formula	symmetry	case	functional	remark	atomic volume [Å3/atom]	expt.
C₆H₂₄N₄O₈	#2	-	r²SCAN+rVV10	-	7.5	volume = 8.08 Å³/atom (296 K, diffraction)
Cr6IrRh	Pm-3	+1% biaxial strain in the (001) plane	GGA-PBEsol	-	12.2	-
VMgI₆	#166	-	r²SCAN+U+rVV10	-	51.4	-
Au₂PtIrBa₈	#10	-	r²SCAN	-	45.6	-
perfluoronaphthalene (C₁₀F₈)	-	-	rVV10	doubtful: two programs disagree under rVV10	12.0	volume = 11.76 Å³/atom (100 K, diffraction)
Ga2VBr8	C2/m	-	r²SCAN+U+rVV10	-	30.2	-
PdFe₂S₄	#35	-	r²SCAN+rVV10	-	18.1	-
Pu₂Tl₃NaSe₆	#12	-	r²SCAN+rVV10	-	28.8	-